* rutile MoO2 [P42/mnm]: r2SCAN (remark: without LO-TO splitting) highest-frequency Γ mode without LO–TO splitting 605 cm-1; vs experiment: MoO2 (monoclinic, P21/c): highest zone-centre phonon = 740 cm⁻¹ (film, Raman spectroscopy)
* Ba3Ga4Si2 [C2/m]: SevenNet-l3i5 (machine-learned potential) (remark: without LO-TO splitting) highest-frequency Γ mode without LO–TO splitting 252 cm-1
* CuNbO3 [R-3c]: r2SCAN (remark: has imaginary modes; without LO-TO splitting) highest-frequency Γ mode without LO–TO splitting 792 cm-1
* Hf2Ga2C [R-3m, rhombohedral]: HSE06 (remark: without LO-TO splitting) highest-frequency Γ mode without LO–TO splitting 633 cm-1
* Ta5WN6 [P-6, hexagonal]: PET-OMAD-S (machine-learned potential) (remark: without LO-TO splitting) highest-frequency Γ mode without LO–TO splitting 710 cm-1
* LaPdZnSi2 [I-4m2]: HSE06 (remark: without LO-TO splitting) highest-frequency Γ mode without LO–TO splitting 401 cm-1
* LaAuCdSb2 [P3m1, trigonal]: PBEsol (remark: without LO-TO splitting) highest-frequency Γ mode without LO–TO splitting 155 cm-1
* spinel ZnCo2O4: PET-OMat, harmonic, on a structure that the potential relaxed and DFT didn't (remark: without LO-TO splitting) highest-frequency Γ mode without LO–TO splitting 685 cm-1; vs experiment: ZnCo2O4 (spinel, Fd-3m): highest zone-centre phonon = 686.31 cm⁻¹ (A1g, Raman-active modes only, cation-disordered electrodeposited film)
* BaMn3(PO4)3 [Imma, orthorhombic]: r2SCAN+U (remark: without LO-TO splitting) highest-frequency Γ mode without LO–TO splitting 1117 cm-1
* YNbO4 [P2/c, monoclinic]: SOGGA (remark: without LO-TO splitting) highest-frequency Γ mode without LO–TO splitting 797 cm-1; vs experiment: YNbO4 (M fergusonite (monoclinic), C2/c): highest zone-centre phonon = 815 cm⁻¹ (powder, Raman-active modes only, Raman spectroscopy)
* vacancy-ordered double perovskite Cs2HfBr6 [Fm-3m]: PBEsol+D3(BJ)-ATM (remark: without LO-TO splitting) highest-frequency Γ mode without LO–TO splitting 205 cm-1
* Ba4CoTi2O10 [Cmce, orthorhombic]: r2SCAN+U (remark: has imaginary modes; without LO-TO splitting) highest-frequency Γ mode without LO–TO splitting 800 cm-1
* InAl3Sb4 [P-4m2, tetragonal]: PET-OMAD-S (machine-learned potential) (remark: without LO-TO splitting) highest-frequency Γ mode without LO–TO splitting 331 cm-1
* Ga4PAsSb2 [Pmm2], -0.75% uniaxial strain along [010]: SevenNet-0+D3(BJ) (machine-learned potential) (remark: without LO-TO splitting) highest-frequency Γ mode without LO–TO splitting 318 cm-1
* Ag5CuF8 [R3m, rhombohedral]: r2SCAN (remark: has imaginary modes; without LO-TO splitting) highest-frequency Γ mode without LO–TO splitting 485 cm-1
* Ba2AlNbO6 [Fm-3m, cubic], +2.4% [111] uniaxial strain, lateral dimensions fixed: PBEsol (remark: without LO-TO splitting) highest-frequency Γ mode without LO–TO splitting 734 cm-1
* AlBN2 [R3m, rhombohedral], +1.5% axial strain in the [0001] direction: r2SCAN (remark: without LO-TO splitting) highest-frequency Γ mode without LO–TO splitting 1139 cm-1
* Ga3Al3Sb4As2 [P3m1, trigonal]: r2SCAN (remark: without LO-TO splitting) highest-frequency Γ mode without LO–TO splitting 340 cm-1
* CoPtPdNi5 [P4/mmm, tetragonal]: EAM (force field) (remark: without LO-TO splitting) highest-frequency Γ mode without LO–TO splitting 294 cm-1
* geikielite (MgTiO3), -3% axial strain in the [0001] direction: PBEsol (remark: without LO-TO splitting) highest-frequency Γ mode without LO–TO splitting 708 cm-1; vs experiment: unstrained MgTiO3 (R-3): highest zone-centre phonon = 714 cm⁻¹ (powder, 293 K, Raman spectroscopy)
* RuCuP [F-43m, cubic]: PBEsol (remark: without LO-TO splitting) highest-frequency Γ mode without LO–TO splitting 369 cm-1
* PbTa2O6 [P4/mmm]: HSE06 (remark: without LO-TO splitting) highest-frequency Γ mode without LO–TO splitting 894 cm-1
* Sc2NiSb [Amm2, orthorhombic]: HSE06 (remark: without LO-TO splitting) highest-frequency Γ mode without LO–TO splitting 246 cm-1
* Al4NP2Sb [P-4m2, tetragonal], (110)-plane biaxial strain: +1.6%, cell clamped out of plane: PBEsol (remark: without LO-TO splitting) highest-frequency Γ mode without LO–TO splitting 464 cm-1